DFT results

Q: What does r2SCAN+rVV10 give for PuSn2I6 (C2/m)?
A: The volume is 41.4 Å³ per atom.

Task: estimate the r²SCAN result for orthorhombic intermetallic Sc₂Pt₂In (Immm).
Answer: unscreened plasma energy of free electrons 3.98 eV, least unscreened plasma energy over polarisations 2.22 eV, lowest plasmon 12.56 eV, sunlight absorbed by an opaque piece 47 %, daylight through a 10 nm film 31 % and width of hyperbolic range 0.00 eV

Task: estimate the r²SCAN result for cubic intermetallic MnCo (Pm-3m).
Answer: elastic constant (C11) 321 GPa, elastic constant (C12) 147 GPa and elastic constant (C44) 141 GPa

Q: What does TASK give for tetragonal cesium lead tribromide (-1% uniaxial strain along [001])?
A: The hole mass (harmonic mean over directions) is 0.269 m_e.
When unstrained CsPbBr3 (Pnma) is measured, the hole mass is 0.24 m_e (single crystal, angle-resolved photoelectron spectroscopy).

Task: estimate the r²SCAN result for orthorhombic intermetallic Hf₃Ru₄Sn (Pmmm).
Answer: formation energy -0.74 eV per atom

Task: estimate the r²SCAN result for trigonal intermetallic LaMgAu₂Ga₂ (P-3m1).
Answer: electrons per atom (filled shells, Ga 4s) 1.4, band centre from the Fermi level (filled shells, Ga 4s) -6.54 eV, electrons per atom (filled shells, Ga 4p) 2.7 and band centre from the Fermi level (filled shells, Ga 4p) -2.75 eV

Q: What does HSE06 give for a phosphorus atom occupying an antimony lattice site in antimonselite (antimony triselenide) (site 4c at 0.03 0.25 0.17) (remark: further charges may be stable)?
A: The transition level above valence band (+2/0) is 0.30 eV, the transition level below conduction band (+2/0) is 1.14 eV, the transition level above valence band (0/-2) is 1.41 eV and the transition level below conduction band (0/-2) is 0.04 eV.

Task: estimate the HSE06 result for F on O's site in zircon-type ScAsO4 (I41/amd).
Answer: transition level above valence band (+1/-1) 3.74 eV and transition level below conduction band (+1/-1) 2.26 eV

Q: What does r²SCAN give for Sc4Pt2Cu (R-3m)?
A: The electrons per atom (filled shells, Sc 3d) is 1.8, the band centre from the Fermi level (filled shells, Sc 3d) is -2.27 eV, the electrons per atom (filled shells, Pt 5d) is 9.0, the band centre from the Fermi level (filled shells, Pt 5d) is -4.12 eV, the electrons per atom (filled shells, Cu 3d) is 9.7 and the band centre from the Fermi level (filled shells, Cu 3d) is -3.24 eV.

Task: estimate the r²SCAN result for orthorhombic CaYNi₂Si₄ (calcium yttrium nickel silicide) (Amm2).
Answer: elastic constant (C44) 70.1 GPa, elastic constant (C55) 89.0 GPa and elastic constant (C66) 63.0 GPa

Q: What does GGA-PBE give for orthorhombic Na₂Ga₂GeS₆ (Fdd2)?
A: The volume is 24.6 Å³ per atom.
In the lab, Na2Ga2GeS6 (Fdd2) shows a volume of 23.31 Å³/atom (293 K, diffraction).

Task: estimate the r2SCAN with HSE06 band edges result for an arsenic atom occupying a tellurium lattice site in orthorhombic RhGeTe (Pbca) (in the growth that favours it most).
Answer: formation energy with Fermi level at valence band top (charge 0) 0.97 eV and formation energy with Fermi level at valence band top (charge -1) 0.99 eV

Q: What does r²SCAN give for tetragonal intermetallic Ta₅NbRh₂ (P-4m2)?
A: The formation energy is -0.35 eV per atom.

Q: What does r²SCAN give for hexagonal Ba₃InCl₃F₆ (P6₃/m)?
A: The shear modulus is 23.0 GPa, the Young's modulus is 59.5 GPa, the Poisson ratio is 0.29, the density is 4.69 g/cm³, the hydrostatic bulk modulus is 47.8 GPa and the universal anisotropy index is 0.11.

Task: estimate the r2SCAN+rVV10 result for trigonal Ba₃TeSe₂ (P-3m1) (at 300 K).
Answer: lattice thermal conductivity (a) 5.2 W/(m K), lattice thermal conductivity (b) 5.2 W/(m K) and lattice thermal conductivity (c) 5.8 W/(m K)

Task: estimate the r²SCAN result for orthorhombic Y₃WB₇ (yttrium tungsten boride) (Cmcm).
Answer: nearest neighbours (B–B) 1.81 Å, nearest neighbours (W–B) 2.33 Å and nearest neighbours (Y–B) 2.65 Å

Q: What does r2SCAN+rVV10 give for trigonal WMo₃Se₄S₄(0001) surface (P3m1) (terminated by S over Mo, S and Se and, on the other side, terminated by S over W, S and Se)?
A: The mean surface energy is 0.19 J/m², the cleavage energy is 23.9 meV/Å² and the mean tensile surface stress averaged over directions is 0.0 N/m.

Task: estimate the r2SCAN+rVV10 result for amorphous Se₇₆As₂₄ (remark: a learned potential made the glass).
Answer: density 4.328 g/cm³, Young's modulus 12.688 GPa, mean coordination 2.233, mean bond length 2.403 Å and formation energy 0.017 eV/atom

Q: What does r²SCAN give for Ba2CuIrO6 (I4/m)?
A: The energy above hull is 14 meV/atom, the cohesive energy is 5.01 eV/atom, the density is 7.81 g/cm³ and the formation energy with spin-orbit coupling is -1.802 eV/atom.

Q: What does r²SCAN give for monoclinic intermetallic Ru₂PdPt₈ (C2/m)?
A: The net magnetic moment is 0.00 μB per atom.

Q: What does HSE06 give for hexagonal BaNb₄O₁₁ (barium niobium oxide) (P6₃22)?
A: The theoretical band gap is 4.14 eV.

Q: What does r2SCAN+rVV10 give for trigonal HgNp(SO₄)₂ (P-3m1)?
A: The energy above hull is 60 meV/atom, the cohesive energy is 4.67 eV/atom, the density is 5.09 g/cm³ and the formation energy with spin-orbit coupling is -1.775 eV/atom.

Task: estimate the r²SCAN result for a (101) slab of tetragonal CaCu₂O₄ (calcium copper oxide) (I4₁/a) (remark: may be polar).
Answer: surface energy 1.60 J/m²

Q: What does LDA+U give for CdI2-type platinum(IV) oxide?
A: The mean electron effective mass is 0.86 electron masses.